Calculated properties

NbOI2Br (C2); r²SCAN+rVV10; computed direct gap E_g,dir with spin-orbit coupling included 1.15 eV
Ba₃SnO₅ (I4/mcm, #140); DFT-r2SCAN; computed direct gap E_g,dir with spin-orbit coupling included 1.94 eV
Ra₂HfS₄ (I4/mmm, #139); r²SCAN+rVV10; computed direct gap E_g,dir with spin-orbit coupling included 1.24 eV
C₂₁H₁₄FIO₂S (P-1, #2); r²SCAN+rVV10; computed direct gap E_g,dir with spin-orbit coupling included 2.59 eV
CsGaAl₂I₈ (R-3, #148); r²SCAN+rVV10; computed direct gap E_g,dir with spin-orbit coupling included 3.43 eV
Cs₂TlAsCl₆ (P2₁/c, #14); r²SCAN+rVV10; computed direct gap E_g,dir with spin-orbit coupling included 1.14 eV
Rb₂HfBr₄Cl₂ (C2/m, #12); r²SCAN+rVV10; computed direct gap E_g,dir with spin-orbit coupling included 3.50 eV
LaBiSnO₆ (P-31c, #163); DFT-r2SCAN; computed direct gap E_g,dir with spin-orbit coupling included 2.78 eV
W2MoTe2Se4 (P-6m2); r²SCAN+rVV10; computed direct gap E_g,dir with spin-orbit coupling included 0.81 eV
Cd₂P₃I (C2/c, #15); DFT-r2SCAN; computed direct gap E_g,dir with spin-orbit coupling included 1.87 eV [observed: Cd2P3I (Cc): band gap 1.83 eV]
PTeCl₉ (Ima2, #46); r²SCAN+rVV10; computed direct gap E_g,dir with spin-orbit coupling included 2.24 eV
lithium tetrachloroaurate(III) (LiAuCl₄) (C2/c, #15); DFT-r2SCAN; computed direct gap E_g,dir with spin-orbit coupling included 2.12 eV
AgInSnBr₆ (P4₂nm, #102); r²SCAN+rVV10; computed direct gap E_g,dir with spin-orbit coupling included 1.71 eV
CuSnBr₃ (C2/m, #12); r²SCAN+rVV10; computed direct gap E_g,dir with spin-orbit coupling included 1.56 eV
Tl2ThI4Br2 (C2/m); r²SCAN+rVV10; computed direct gap E_g,dir with spin-orbit coupling included 2.86 eV
Cs₂KTlO₃ (C2/m, #12); r²SCAN+rVV10; computed direct gap E_g,dir with spin-orbit coupling included 2.12 eV
TlH₃Cl₆ (R3m, #160); r²SCAN+rVV10; computed direct gap E_g,dir with spin-orbit coupling included 2.22 eV
PbHg₃F₈ (Pm-3m, #221); DFT-r2SCAN; computed direct gap E_g,dir with spin-orbit coupling included 2.78 eV
SrAcAgS₃ (Cmcm, #63); r²SCAN+rVV10; computed direct gap E_g,dir with spin-orbit coupling included 2.61 eV
Ga2HfBr6 (P-31m); r²SCAN+rVV10; computed direct gap E_g,dir with spin-orbit coupling included 2.32 eV
SnBSe₃ (P1, #1); r²SCAN+rVV10; computed direct gap E_g,dir with spin-orbit coupling included 1.25 eV
Bi5O7Br (Cmce); r²SCAN+rVV10; computed direct gap E_g,dir with spin-orbit coupling included 3.02 eV
TlAuBr₂ (C2/m, #12); r²SCAN+rVV10; computed direct gap E_g,dir with spin-orbit coupling included 2.35 eV
thallium bismuth diselenide (TlBiSe₂) (R-3m, #166); r²SCAN+rVV10; computed direct gap E_g,dir with spin-orbit coupling included 0.18 eV
Rb₂Au₂P₂S₆ (C2/m, #12); r²SCAN+rVV10; computed direct gap E_g,dir with spin-orbit coupling included 1.93 eV
K4HgAs2 (R-3m); r²SCAN+rVV10; computed direct gap E_g,dir with spin-orbit coupling included 1.06 eV
SrAu₂F₈ (I422, #97); DFT-r2SCAN; computed direct gap E_g,dir with spin-orbit coupling included 2.65 eV
Ga₂Sn₃Cl₈ (C2/m, #12); r²SCAN+rVV10; computed direct gap E_g,dir with spin-orbit coupling included 2.42 eV
diprotactinium pentoxide (Pa₂O₅) (C2/c, #15); DFT-r2SCAN; computed direct gap E_g,dir with spin-orbit coupling included 2.90 eV
Ba6PtTi5O18 (P3m1); DFT-r2SCAN; computed direct gap E_g,dir with spin-orbit coupling included 2.29 eV
Na2ScSbSe4 (P2/m); r²SCAN+rVV10; computed direct gap E_g,dir with spin-orbit coupling included 1.51 eV
TiSn(PO4)2 (P21/m); r²SCAN+rVV10; computed direct gap E_g,dir with spin-orbit coupling included 2.24 eV